Calculations on C5 Gd1 Nb4 (R3̄m) with r2SCAN yield a bulk modulus of 263 GPa.
Calculations on anti-CdI2-type disilver monofluoride with PBEsol yield a bulk modulus of 106 GPa.
With PBEsol, we obtain for Al1 Rh1 Ru1 Ta1 (P4mm) a bulk modulus of 235 GPa.
With PBE, we obtain for Eu2 N7 Si4 (F4̄3m) a bulk modulus of 147 GPa.
Calculations on In2 Li1 Rh1 (Fm3̄m) with PET-OMAD-S (machine-learned potential) yield a bulk modulus of 98 GPa.
With r2SCAN, we obtain for B1 Be3 Re2 (P6₃/mmc) a bulk modulus of 284 GPa.
With r2SCAN, we obtain for L21 Cu₂MnAl a bulk modulus of 131 GPa. As measured, Cu2MnAl (Fm-3m) has a bulk modulus of 109.9 GPa (300 K, from the elastic constants measured by Michelutti et al.).
With PBEsol, we obtain for WSiAs (P4/nmm) a bulk modulus of 185 GPa.
Calculations on Ca1 Pb1 Zn1 (P6₃/mmc) with r2SCAN yield a bulk modulus of 41 GPa.
Calculations on B4 Sc3 Zn1 (Pmmm) with r2SCAN yield a bulk modulus of 138 GPa.
With PET-OMAD-S (machine-learned potential), we obtain for 3C-SiC (F-43m) a bulk modulus of 213 GPa. In the lab, it shows a bulk modulus of 224 GPa (β (cubic)).
With r2SCAN, we obtain for Au2 Mg1 O4 (C2/c) a bulk modulus of 112 GPa.
With r2SCAN, we obtain for Nb1 Si1 V1 (Pnma) a bulk modulus of 207 GPa.
With PBEsol, we obtain for Na1 Sn1 (P4/mmm) a bulk modulus of 33 GPa.
With r2SCAN, we obtain for In2 Ni1 Ti1 (Cmcm) a bulk modulus of 102 GPa.
Calculations on Cd1 Ga1 Gd1 (P6̄2m) with r2SCAN yield a bulk modulus of 72 GPa.
With r2SCAN+U, we obtain for O9 P2 Si1 V1 (P4/ncc) a bulk modulus of 36 GPa.
With PBEsol, we obtain for aluminium nitride ((0001) plane strained biaxially by -1%) a bulk modulus of 214 GPa. In the lab, unstrained AlN (P63mc) shows a bulk modulus of 201 GPa.
With PBEsol, we obtain for Ga4 N3 Sb1 (P4̄3m) a bulk modulus of 118 GPa.
Calculations on rock-salt NaF (Fm-3m) with PBE yield a bulk modulus of 46 GPa. Experimentally, it has a bulk modulus of 46.5 GPa (ultrasonic).
With PBE, we obtain for B4 Cu1 Li4 (P3̄m1) a bulk modulus of 45 GPa.
Calculations on Hf2 N4 Nb2 Sc1 (R3̄m) with r2SCAN yield a bulk modulus of 251 GPa.
Calculations on Ge1 Li2 O4 Pd1 (P4/nmm) (NSP calculation) with r2SCAN yield a bulk modulus of 86 GPa.
With r2SCAN+rVV10, we obtain for Hg1 Se4 Tl2 (Pmn2₁) a bulk modulus of 31 GPa.